We ran DFT-PBEsol on an Al substitutional on Ge in orthorhombic IrRhGe4 (Fddd, no. 70) (substituted fraction x = 1/16) and found that its lattice constant a is 8.265 Å, its lattice constant b is 8.340 Å, its lattice constant c is 11.79 Å, its mean distance from the doped site to its 4 nearest neighbours is 2.571 Å and its change in volume per atom is -0.344 %.
We ran DFT-r2SCAN on tetragonal niobium monoarsenide (I41md, no. 109) and found that its bulk modulus is 172 GPa. Experiment gives it a bulk modulus of 180 GPa (tetragonal, high-pressure XRD).
We ran r2SCAN+rVV10 on amorphous SnWInOx (Sn:W:In = 73:19:8) (remark: a learned potential made the glass; this method failed its lab check; its conductivities tend to be low) and found that its Allen-Feldman thermal conductivity (600 K) is 0.731 W/(m K).
We ran r2SCAN+rVV10 on monoclinic SrCa5Se6 (C2/m, no. 12) and found that its isochoric specific heat at 298 K is 0.375 J/(g K).
When orthorhombic ammonium tetraborohydridoaluminate (Fddd, no. 70) is calculated with r2SCAN+rVV10, the energy above hull is 6 meV/atom, the cohesive energy is 3.27 eV/atom and the density is 0.80 g/cm³.
We ran DFT-r2SCAN on Ba4Ga3Si (Pmm2) and found that its volume is 35 Å³/atom.
When orthorhombic Ba2NbO3N (Cmcm, no. 63) is calculated with r2SCAN shifted to the HSE06 gap, the computed onset above band gap is 0.00 eV, the onset of direct absorption at 10 per μm is 3.52 eV, the direct absorption at 589 nm is 3.6 per μm and the efficiency of an ideal solar cell 0.5 μm thick by direct absorption is 31.5 %.
We ran r2SCAN+rVV10 on Mn2HfSe6 (C2/m) (at 600 K) and found that its cubic forces at classical thermal displacements percent of harmonic is 25, its four phonon percent of heat carrying phonons scattering is 11 and its tunnelling percent of conductivity is 4.
When ZrN2O6F2 (P-3m1) is calculated with rev-vdW-DF2, the volume is 12 Å³/atom.
When tetragonal Ni2AuCd (P4/mmm, no. 123) (uniaxial strain ε = -0.5% along [100]) is calculated with DFT-PBEsol, the lowest optical phonon at the zone centre (negative if imaginary) is 89.82 cm⁻¹.
We ran DFT-HSE06 on monoclinic NaMnSi2O6 (C2/c, no. 15) and found that its sizes of the largest moments within atomic spheres (Mn) is 3.33 μB.
We ran r2SCAN+rVV10 on monoclinic C13H9CdNO4 (C2/c, no. 15) and found that its computed band gap is 3.5 eV.
When orthorhombic Hf3Rh2PdGaAl2 (Amm2, no. 38) is calculated with DFT-r2SCAN, the reflectance (450 nm) is 52 %, the reflectance (550 nm) is 52 %, the reflectance (633 nm) is 54 % and the reflectance (650 nm) is 53 %.
When Te vacancy in Al2Te5 (C2/m) (site 4i at 0.41 0 0.12) is calculated with r2SCAN+rVV10 with HSE06 band edges (remark: further charges may be stable), the emission width at 300 K (hole capture at charge -1) is 0.33 eV.
When the (0 1 0) face of monoclinic Mn5Si (C2/m, no. 12) (slab: large) is calculated with RPBE (remark: relaxed again to a b axis 12% shorter than its try's), the adsorption energy of H by RPBE is -0.32 eV, the adsorption energy of N by RPBE is -1.81 eV and the adsorption energy of H less that of N by RPBE is 1.484 eV.
When hexagonal Sc3Mg2Pd3 (P63/mcm, no. 193) is calculated with DFT-r2SCAN, the quadrupole coupling size (Mg) is 0.980 MHz, the highest NQR line (Mg) is 0.294 MHz, the field gradient Vzz (Pd) is -5.90 ×10²¹ V/m², the field gradient's asymmetry (Pd) is 0.92, the quadrupole coupling size (Pd) is 94.2 MHz and the highest NQR line (Pd) is 25.3 MHz.
When orthorhombic AgGa3 (Pmm2, no. 25) is calculated with DFT-r2SCAN, the volume is 18 Å³/atom.
When Dy2B4C (Immm) is calculated with DFT-r2SCAN, the field gradient Vzz (C) is -2.01 ×10²¹ V/m² and the field gradient's asymmetry (C) is 0.73.
We ran DFT-r2SCAN on tetragonal Mg2Pd9Sn (P4/mmm, no. 123) and found that its unscreened plasma energy of free electrons is 4.05 eV, its least unscreened plasma energy over polarisations is 3.59 eV, its plasmonic quality −ε1/ε2 at 633 nm is 0.34, its sunlight absorbed by an opaque piece is 34 %, its daylight through a 10 nm film is 21 % and its width of hyperbolic range is 0.00 eV.
When rhombohedral KNdS2 (R-3m, no. 166) is calculated with r2SCAN+rVV10, the bulk over shear modulus is 1.56, the longitudinal sound speed is 4.74 km/s, the transverse sound speed is 2.78 km/s, the mean sound speed is 3.09 km/s, the Debye temperature is 305 K and the minimum lattice thermal conductivity is 0.63 W/(m K).
We ran DFT-HSE06 on cubic molybdenum monocarbide (Fm-3m, no. 225) and found that its formation energy is 0.2 eV/atom. Experiment gives MoC (phase not stated) a formation enthalpy of -2 kcal/mol (298 K).
We ran r2SCAN+D3(BJ) on a sheet of AlBiSe (P21/m) (2 layers) and found that its cleavage energy is 0.3 J/m2.
We ran r2SCAN shifted to the HSE06 gap on tetragonal BaPm2PtO5 (P4/mbm, no. 127) (remark: 4f levels left out) and found that its onset of direct absorption at 1 per μm is 3.98 eV, its computed onset above band gap is 0.15 eV, its onset of direct absorption at 10 per μm is 4.30 eV, its direct absorption at 589 nm is 0.00 per μm and its efficiency of an ideal solar cell 0.5 μm thick by direct absorption is 0.0 %.
When monoclinic Sm4N2S3 (C2/m, no. 12) (absolute temperature 300 K) is calculated with DFT-r2SCAN, the median free path (heat carriers) is 49 nm, the median speed (heat carriers) is 2.4 km/s and the median lifetime (heat carriers) is 20 ps.